Formula; Space group; System; Method; Remark; Result; measured
Sr4OCl6; P63mc; -; r²SCAN+rVV10 and r²SCAN; -; "highest electromechanical coupling k² in the thickness-shear mode 1.3 %; maximum e31,f 0.16 C/m²; maximum energy harvesting figure of merit 0.39 GPa"; -
Sc6CuC4; Cmcm; -; r2SCAN; -; "Vzz(Cu) -5.23 ×10²¹ V/m²; EFG asymmetry (Cu) 0.96; magnitude of the Cu quadrupole coupling constant 27.8 MHz; maximum copper nuclear quadrupole resonance (NQR) frequency 15.9 MHz"; -
cubic SrTiO3 (110) covered by orthorhombic LaGaO3 (100); -; -; HSE06; this method missed its lab check; "valence band offset ΔEv (positive if lower in the substrate) -0.23 eV; conduction band offset ΔEc (positive if lower in the substrate) 1.97 eV"; -
LaAg(CO3)2; C2/c; -; r2SCAN; -; "Vzz(C) 2.88 ×10²¹ V/m²; EFG asymmetry (C) 0.12"; -
Ru3GaAl2; Cmmm; -; r2SCAN; -; "C44 136 GPa; C55 135 GPa; C66 87.8 GPa"; -
K3Tl3SnO8; R-3m; temperature: 300 K; r2SCAN; -; "phonon thermal conductivity in the a direction inside one 100 nm grain 3.0 W/m-K; lattice contribution to the thermal conductivity along b within one grain of size 100 nm 3.0 W/m-K; intragranular κ_lat along the c axis (grain size 100 nm) 1.3 W/m-K"; -
CeNi4PdH7; F-43m; -; r2SCAN; -; "reflectance at 450 nm 38 %; reflectance at 550 nm 50 %; reflectance at 633 nm 56 %; reflectance at 650 nm 57 %"; -
Li3Mn2O5; P-1; -; r²SCAN+U; -; net magnetization 0.00 Bohr magnetons per atom; -
CmTiO4; P2/c; -; r2SCAN; -; "ωp 1.15 eV; root-mean-square Fermi velocity 1.42 ×10⁵ m/s; resistivity–mean free path product (ρλ) 56.6 ×10⁻¹⁶ Ω m²; minimum unscreened plasma frequency 0.96 eV; max. plasma freq. 1.30 eV; ρλ product along the best axis 45.9 ×10⁻¹⁶ Ω m²"; -
Cd2TeSe; I-42d; temperature: 300 K; r²SCAN+rVV10; -; "cutoff frequency for 50% of the phonon heat transport 21 cm⁻¹; cutoff frequency for 90% of the phonon heat transport 57 cm⁻¹"; -
cubic perovskite CaRuO3; -; -; r²SCAN+rVV10; -; cell volume per atom 11.7 Å3/atom; CaRuO3 (Pnma): volume 11.29 Å³/atom (diffraction)
orthorhombic AuSn4 (010) on a monoclinic ZrO2 (11-1) substrate; -; -; r²SCAN+rVV10; -; "shortest film–substrate distance 2.13 Å; interface dipole barrier 0.50 eV"; -
Na4CdP2; P21/m; -; r²SCAN+rVV10; -; K0 32 GPa; -
Rh7Ag; Fm-3m; -; BEEF-vdW; -; E_form 0.14 eV per atom; -
Nb2Ir2In; P4/mbm; -; r2SCAN; -; cell volume per atom 17.5 Å3/atom; -
Ti3Ni7; C2/m; -; r2SCAN; -; "occupation n_3d per Ti atom 3.0; occupied Ti 3d band centre relative to EF -2.86 eV; occupation n_3d per Ni atom 8.8; occupied Ni 3d band centre relative to EF -2.52 eV"; -
RhSF; P3m1; temperature: 300 K; r²SCAN+rVV10; -; "cutoff frequency for 50% of the phonon heat transport 94 cm⁻¹; cutoff frequency for 90% of the phonon heat transport 164 cm⁻¹"; -
BiFe3O6; Pbcm; -; r²SCAN+U+rVV10; -; net magnetization 0.00 Bohr magnetons per atom; -
Sr2IrSn2; C2/m; -; r2SCAN; -; "avg. Bader charge (Sr) 1.35 e; avg. Bader charge (Ir) -1.57 e; avg. Bader charge (Sn) -0.56 e"; -
CdAlCl4; P-1; holes; HSE06 + SOC; The holes are so heavy that they may hop rather than move in bands, which the calculation assumes; "thermopower S with 1e+18 carriers/cm³ at 600 K 781 uV/K; thermopower S with 1e+19 carriers/cm³ at 600 K 583 uV/K; thermopower S with 1e+20 carriers/cm³ at 600 K 384 uV/K; thermopower S with 1e+21 carriers/cm³ at 600 K 180 uV/K"; -
BaIrAl9; P63/mmc; (0001) surface, ending in BaIrAl3 over 3 Al; r2SCAN; -; WF 3.80 eV; -
NiPt; Amm2; uniaxial strain ∥ [001]: +1%, transverse dimensions constant; PBEsol; -; "spectral reflectance at 589 nm 69.77 %; refractive index n (λ = 589 nm) 2.429; optical constant k at λ = 589 nm 4.514; refractive index n (λ = 193 nm) 1.427; optical constant k at λ = 193 nm 1.595"; -
Sr2Cu2SeSF2; P4mm; -; r2SCAN; -; total (electronic + ionic) dielectric constant 12.4; -
La2Ni2Ge2C; C2/m; -; r2SCAN; -; "C44 37.1 GPa; C55 35.5 GPa; C66 54.4 GPa; C15 -27.4 GPa; C25 -0.2 GPa; C35 -10.8 GPa"; -
W7Cr; Im-3m; -; r2SCAN; -; net magnetization 0.06 Bohr magnetons per atom; -
YSc2Zn; Immm; (001) surface, ending in YZn over Sc; r2SCAN; -; WF 3.43 eV; -
Cs3RbCu2P2; Pm; -1.2% (100) biaxial strain; r2SCAN; -; "lattice parameter a 6.402 Å; unit-cell parameter b 6.168 Å; lattice constant c 6.920 Å; density 4.375 g/cm3; ⟨dNN⟩ 2.893 Å; shortest Rb–neighbor distance in the first coordination shell 3.525 Å"; -
Sc5SnTe5; C2/m; -; r²SCAN+rVV10; -; electronic DOS at the Fermi energy 0.26 per eV per atom; -
CaMg6In4; P-6m2; -; r2SCAN; -; "C11 56.5 GPa; C12 39.2 GPa; C13 28.1 GPa; C33 74.3 GPa; C44 23.3 GPa"; -
cubic antiperovskite Rb3AuO; -; -; r²SCAN+rVV10; -; "avg. Bader vol. (Rb) 29.3 Å^3; avg. Bader vol. (Au) 53.7 Å^3; avg. Bader vol. (O) 20.4 Å^3"; -
NbMnRuGa; F-43m; -4.5% biaxial strain in the (001) plane, other dimensions held; LDA; -; "density of states N(E) averaged over approximately EF ± 0.2 eV 1.023 states/eV per atom; average electron speed at the Fermi level 2.562 10⁵ m/s; spin polarization near EF -18.04 %; largest local spin magnetic moment μ_spin 0.270 Bohr magnetons; magneto-crystalline anisotropy energy per atom (positive values indicate an easy axis) -0.002 meV atom⁻¹; magnetocrystalline anisotropy constant K (K > 0 for an easy axis) -0.022 MJ/m³"; -
NiCu5In2; P4/mmm; -; r2SCAN; -; "Vzz(Ni) -2.83 ×10²¹ V/m²; EFG asymmetry (Ni) 0.00; magnitude of the Ni quadrupole coupling constant 11.1 MHz; maximum nickel nuclear quadrupole resonance (NQR) frequency 5.55 MHz"; -